First-principles data

Task: estimate the r²SCAN+D3(BJ) result for Sr3GeO5 [P-43m] (at 5 GPa).
Answer: atomic volume 16 Å³/atom

Task: estimate the DFT-PBEsol result for Y2O2Se [P-3m1].
Answer: atomic volume 17 Å³/atom

Q: What does DFT-r2SCAN give for Sc5PSe4 [I4/m]?
A: The atomic volume is 20 Å³/atom.

Q: What does DFT (LDA) give for ordered Sn₀.₁Ge₀.₃Si₀.₆ [I4̄m2, no. 119] (-2% [110] uniaxial strain)?
A: The atomic volume is 21 Å³/atom.

Q: What does r²SCAN+rVV10 give for Sr3Pr2UP6 [C2/m]?
A: The atomic volume is 27 Å³/atom.

Task: estimate the DFT-r2SCAN result for Cm₂ZrO₅ [C2/c, no. 15].
Answer: atomic volume 15 Å³/atom

Task: estimate the rigid-ion Morse (force field) result for MnAl₂GeO₆ [R3, no. 146].
Answer: atomic volume 9 Å³/atom

Q: What does DFT-PBEsol give for ordered BaSn₀.₅Ge₀.₅O₃ [P4/mmm, no. 123]?
A: The atomic volume is 13 Å³/atom.

Q: What does r²SCAN+rVV10 give for Gd₆CoCl₁₀ [P1̄, no. 2]?
A: The atomic volume is 28 Å³/atom.

Q: What does r²SCAN+rVV10 give for CsSbCl₄F₂ [P4₂/m, no. 84]?
A: The atomic volume is 32 Å³/atom.

Q: What does DFT-r2SCAN give for ordered MgIn₀.₅Ga₁.₅O₄ [R3̄m, no. 166]?
A: The atomic volume is 11 Å³/atom.

Task: estimate the r²SCAN+rVV10 result for Cr₉Te [P3̄m1, no. 164].
Answer: atomic volume 15 Å³/atom

Q: What does PET-MAD-S 1.6 (machine-learned potential) give for Sc4AsSbPBi [P2/m]?
A: The atomic volume is 23 Å³/atom.

Task: estimate the DFT-PBEsol result for Sn7Sb [I-42m].
Answer: atomic volume 27 Å³/atom

Q: What does rVV10 give for ordered Hf₀.₅Zr₀.₅S₂ [P2/m, no. 10]?
A: The atomic volume is 23 Å³/atom.

Q: What does DFT-PBEsol give for IrRh₄Al₅ [P4/mmm, no. 123]?
A: The atomic volume is 13 Å³/atom.

Q: What does vdW-DF-cx give for Sr₂AuSb [Fm3̄m, no. 225]?
A: The atomic volume is 29 Å³/atom.

Task: estimate the HISS+SOC result for CdGa₄Bi₄Te [R3m, no. 160] (under biaxial strain of +1.5% in the (112̄0) plane).
Answer: atomic volume 33 Å³/atom

Q: What does DFT-r2SCAN give for SrAg4Si2 [Cmmm]?
A: The atomic volume is 19 Å³/atom.

Q: What does r²SCAN+rVV10 give for NaPdBr₅ [C2/c, no. 15]?
A: The atomic volume is 27 Å³/atom.

Task: estimate the r²SCAN+rVV10 result for CoOBr [Pmmn, no. 59].
Answer: atomic volume 15 Å³/atom

Task: estimate the DFT-HSE06 result for SiTe₂O₈ [C2, no. 5].
Answer: atomic volume 12 Å³/atom

Q: What does rVV10 give for FeGe [Pm-3m]?
A: The atomic volume is 13 Å³/atom.
In the lab, FeGe (P213) shows a volume of 12.89 Å³/atom (diffraction).

Q: What does DFT-PBEsol give for SiC [C2/m] (-1.2% uniaxial strain along [100])?
A: The atomic volume is 11 Å³/atom.
As measured, unstrained SiC (24-layer polytype, R3m) has a volume of 10.37 Å³/atom (diffraction).